Measured properties

## Tl2S (P-3m1, Z = 1, diffraction)
Lab-measured results
cell volume: 86 Å³